Simulation summary

TaZrN₂ (P6̄m2, no. 187), under uniaxial strain of -1.5% in the [112̄0] direction by GGA-PBE => lowest zone-center optical phonon frequency (negative if imaginary) 134.2 1/cm
Pd₃Mo (I4/mmm, no. 139) by GGA-PBEsol => lowest zone-center optical phonon frequency (negative if imaginary) 145.8 1/cm, ρph(300 K) in the ab plane 11.50 μΩ cm, c-axis electron-phonon resistivity at room temperature 36.15 μΩ cm, e-ph coupling constant 0.294, electron mean free path λ (300 K) 7.383 nm
Al₂AsP (R3̄m, no. 166) by GGA-PBEsol => lowest zone-center optical phonon frequency (negative if imaginary) 138.2 1/cm
CaF2-type CoSi₂, under uniaxial strain of +2% in the [110] direction by r²SCAN => lowest zone-center optical phonon frequency (negative if imaginary) 319.0 1/cm, e-ph coupling constant 0.398, electron mean free path λ (300 K) 10.64 nm
hcp Ag, under uniaxial strain of +1% in the [11̄00] direction by revPBE => lowest zone-center optical phonon frequency (negative if imaginary) 64.88 1/cm
zinc-blende AlP (F-43m), +1.6% biaxial strain in the (110) plane by LDA => lowest zone-center optical phonon frequency (negative if imaginary) 428.0 1/cm
zinc-blende ZnO, (001) plane strained biaxially by +2.4% by Tersoff (force field) => lowest zone-center optical phonon frequency (negative if imaginary) 535.4 1/cm
AlPtRuNb (P4mm, no. 99) by PET-MAD-S 1.6 (machine-learned potential) => lowest zone-center optical phonon frequency (negative if imaginary) 94.71 1/cm
L12 Al₃Sc by PET-MAD-S 1.6 (machine-learned potential) => lowest zone-center optical phonon frequency (negative if imaginary) 222.8 1/cm
ScAlN2 (P4/nmm) by GGA-PBEsol => lowest zone-center optical phonon frequency (negative if imaginary) 164.8 1/cm
NiSi₃P₄ (I4̄2m, no. 121) by GGA-PBEsol => lowest zone-center optical phonon frequency (negative if imaginary) 129.8 1/cm, lattice thermal conductivity (κxx + κyy + κzz)/3 at room temperature 36.00 W/(m·K), lattice thermal conductivity κ⊥ (normal to c) at room temperature 37.12 W/(m·K), κL,c(300 K) 33.74 W/(m·K), mean phonon thermal conductivity κph at room temperature, excluding phonon-isotope scattering 37.23 W/(m·K); vs measured: thermal conductivity 10 W/(m K) (polycrystal, 300 K, PPMS thermal transport option)
wurtzite MgSe (P6₃mc, no. 186) by GGA-PBEsol => lowest zone-center optical phonon frequency (negative if imaginary) 53.81 1/cm, lattice thermal conductivity (κxx + κyy + κzz)/3 at room temperature 16.52 W/(m·K), lattice thermal conductivity κ⊥ (normal to c) at room temperature 15.34 W/(m·K), κL,c(300 K) 18.89 W/(m·K), mean phonon thermal conductivity κph at room temperature, excluding phonon-isotope scattering 17.66 W/(m·K)
tetragonal YC2 (I4/mmm), -2% uniaxial strain along [001] by PET-OMat-S (machine-learned potential) => lowest zone-center optical phonon frequency (negative if imaginary) 310.8 1/cm
TiSiC₂ (P3m1, no. 156), (0001) plane strained biaxially by -2% by PET-OMat-S (machine-learned potential) => lowest zone-center optical phonon frequency (negative if imaginary) 169.4 1/cm
GaAlN2 (R3m), at 1.5 GPa by GGA-PBEsol => lowest zone-center optical phonon frequency (negative if imaginary) 175.1 1/cm, lattice thermal conductivity (κxx + κyy + κzz)/3 at room temperature 149.8 W/(m·K), lattice thermal conductivity κ⊥ (normal to c) at room temperature 168.3 W/(m·K), κL,c(300 K) 112.8 W/(m·K), mean phonon thermal conductivity κph at room temperature, excluding phonon-isotope scattering 163.1 W/(m·K)
SnNi₂Ti (Fm3̄m, no. 225) by GGA-PBEsol => lowest zone-center optical phonon frequency (negative if imaginary) 116.3 1/cm